- amorphous Sn-Si-Ga-O (cation ratio Sn:Si:Ga = 53:27:20): r²SCAN+rVV10 (remark: a learned potential made the glass) electronic dielectric constant 3.50, static dielectric constant (electronic + ionic) 10.9
- CuV9 in Cmmm: MACE-MPA-0 (machine-learned potential) cell volume per atom 13.2 Å^3/atom
- HfO7Si2Sn in C2, Hf vacancy, Δμ at the growth limit of lowest defect ΔH_f: r²SCAN with HSE06 band edges (remark: further charges may be stable) E_form at the VBM (q = 0) 2.82 eV, E_form at the VBM (q = -2) 6.22 eV, E_form at the VBM (q = -3) 7.83 eV, E_form at the VBM (q = -4) 10.32 eV
- P3Pd4Zr3 in Pnma: r2SCAN real part of the dielectric function at 633 nm 9.3, imaginary part of the dielectric function at 633 nm 23
- CuNi2RhSc4 in R-3m: r2SCAN Sc 3d contribution to N(E_F) in states per eV per Sc atom 0.52, Ni 3d contribution to N(E_F) in states per eV per Ni atom 0.46, Rh 4d contribution to N(E_F) in states per eV per Rh atom 0.24, Cu 3d contribution to N(E_F) in states per eV per Cu atom 0.091
- kosmochlor (CrNaO6Si2): RPBE spin magnetic moment μ_S on the chromium atom 2.41 μ_B; vs observed: ordered moment 2.3 μB (for Cr)
- C7H6BFO2 in P-1: r²SCAN+rVV10 average net Bader charge per C atom 0.03 e, average net Bader charge per H atom 0.17 e, average net Bader charge per B atom 2.29 e, average net Bader charge per O atom -1.41 e, average net Bader charge per F atom -0.69 e
- Ag2PPd6 in Fm-3m: r2SCAN cell volume per atom 16.0 Å^3/atom
- CrNi6W in Pmm2: r2SCAN D(E) averaged from about 0.4 eV below to about 0.4 eV above E_F 0.875 states/eV per atom, largest local spin magnetic moment μ_spin 2.625 μ_B
- CrKP2S7 in C2: r2SCAN bulk-to-shear modulus ratio 1.77, longitudinal sound velocity 3.96 km s⁻¹, sound velocity v_T (shear mode) 2.25 km s⁻¹, mean acoustic wave velocity 2.50 km s⁻¹, Debye temperature T_D 258 K, minimum lattice thermal conductivity 0.56 W/m·K
- MgSe2TeZn2 in I-4m2: a hybrid's calculation of manganese's light (HSE06 ΔSCF on r²SCAN+U's structure, scaled to measurement) emission energy E_em of Mn²⁺ 2.18 eV
- C7H14CuN4S2 in P21: r²SCAN+rVV10 calculated direct band gap 1.63 eV
- BaCa3H4N4 in I4mm: r2SCAN formation energy -0.79 eV atom⁻¹
- Cs2Se8U3 in C2/m: r²SCAN+rVV10 hull distance 63 meV/atom, cohesive energy 4.60 eV atom⁻¹, mass density 5.43 g/cm^3, formation enthalpy with spin-orbit coupling -1.448 eV atom⁻¹
- Mg2BiBr in Cmcm: r²SCAN+rVV10 hull distance 69 meV/atom, cohesive energy 2.68 eV atom⁻¹, mass density 4.43 g/cm^3, formation enthalpy with spin-orbit coupling -0.747 eV atom⁻¹
- MgHf2Co3 in P4/mmm: r²SCAN + spin-orbit coupling orbital magnetic moment of hafnium with spins along the a axis -0.006 μ_B
- B6Ba7O18Zr in R-3, substitutional Co on the Zr site, Δμ at the growth limit of lowest defect ΔH_f: r²SCAN with HSE06 band edges E_form at the VBM (q = +1) 1.26 eV, E_form at the VBM (q = 0) 1.20 eV, E_form at the VBM (q = -1) 2.63 eV, E_form at the VBM (q = -2) 5.14 eV, E_form at the VBM (q = -3) 10.18 eV
- WCu3Al4 in Cmmm: r2SCAN mass density 7.415 g/cm^3, avg. NN distance r_NN 2.581 angstrom, a-axis length 6.059 angstrom, unit-cell parameter b 12.53 angstrom, cell length c 2.845 angstrom, average nearest-neighbor distance at the 8-coordinate W site 2.687 angstrom
- TlPbMnCl5 in C2/c: r²SCAN+U+rVV10 shifted to the HSE06 gap energy at which direct absorption first reaches 1 per micrometre 4.78 eV, calculated absorption edge offset above E_g 0.19 eV, energy at which direct absorption first reaches 10 per micrometre 4.93 eV, absorption coefficient at 589 nm from direct transitions 0.00 per μm, ideal PCE at 0.5 μm absorber thickness (direct transitions only) 0.0 %
- MgNiO2 in R-3m: r²SCAN+U and HSE06 static dielectric constant 10.4
- NbAuAl2 in P4/mmm, +1% biaxial strain in the (100) plane: HSE06 lowest zone-center optical phonon frequency (negative if imaginary) 72.67 cm-1
- AlSe3Y in Ama2: r²SCAN+rVV10 m_h* (DOS) 1.8 mₑ, effective density of states at the valence band edge at room temperature 6.2e+19 cm^-3, ΔE(VB1–VB2) 0.00 eV
- AlSbSe4 in C2/m, 300 K: r²SCAN+rVV10 frequency at which the normalised accumulated lattice thermal conductivity reaches 50% 48 cm-1, frequency at which the normalised accumulated lattice thermal conductivity reaches 90% 100 cm-1
- C4H6O3S2 in P21/c: HSE06 calculated band gap 4.18 eV